crystal	space group	case	method	remark	result	experiment
AlAsO4	C222_1	(001) in-plane biaxial strain of -3%, no out-of-plane cell relaxation	HSE06+BSE	-	binding energy Eb of the lowest-energy direct exciton 1.685 eV; refractive index n at 589 nm with electron-hole interaction 1.646	unstrained AlAsO4 (trigonal, P3121): refractive index = 1.596 (at 589.6 nm)
V3UO10	P-1	-	r²SCAN+U and PBEsol+U	-	band center of the strongest IR absorption 226 1/cm; intensity of the strongest IR band 3992 km/mol; total infrared intensity 28971 km/mol; highest LO frequency of the IR-active modes 1006 1/cm	-
Mo2CoCu	Pmm2	-	AM05	doubtful: it includes the strain energy of another functional's geometry	formation enthalpy 0.13 eV/atom	-
tetragonal PdS	-	-	BEEF-vdW	-	cell volume per atom 18.1 Å3/atom	volume = 17.08 Å³/atom (diffraction)
Sn2Ni4MnCr	R-3m	-	r2SCAN	-	cell volume per atom 13.7 Å3/atom	-
CrB-type YSi	-	-	r2SCAN	without LO-TO splitting	highest-frequency Γ mode without LO–TO splitting 337 1/cm	-
AlPtPd14	Amm2	-	r²SCAN+SOC	-	BH_max limit 9 kJ/m³; total spin magnetisation (μ₀M_spin) 0.21 T	-
K3SiF7	P4/mbm	-	r²SCAN+rVV10	-	ρ 2.96 g/cc; energy above the convex hull of competing phases 0 meV atom⁻¹; atomization energy per atom 4.63 eV/atom	-
AuLi2NaO2	Pnnm	-	r2SCAN	-	convex hull distance ΔE_hull 15 meV atom⁻¹; atomization energy per atom 3.67 eV/atom; ρ 6.02 g/cc; energy of formation including the spin-orbit interaction -1.444 eV/atom	-
Pt3Al	Pm-3m	-	PET-OMat-S (machine-learned potential)	-	cell volume per atom 15.0 Å3/atom	-
InRh5Ti4	P4/mmm	-	r2SCAN	-	maximum ρλ over the transport axes 12.7 ×10⁻¹⁶ Ω m²	-
Pd12Ag6Tl	R-3	(21-31) surface	r2SCAN	-	work function 4.73 eV	-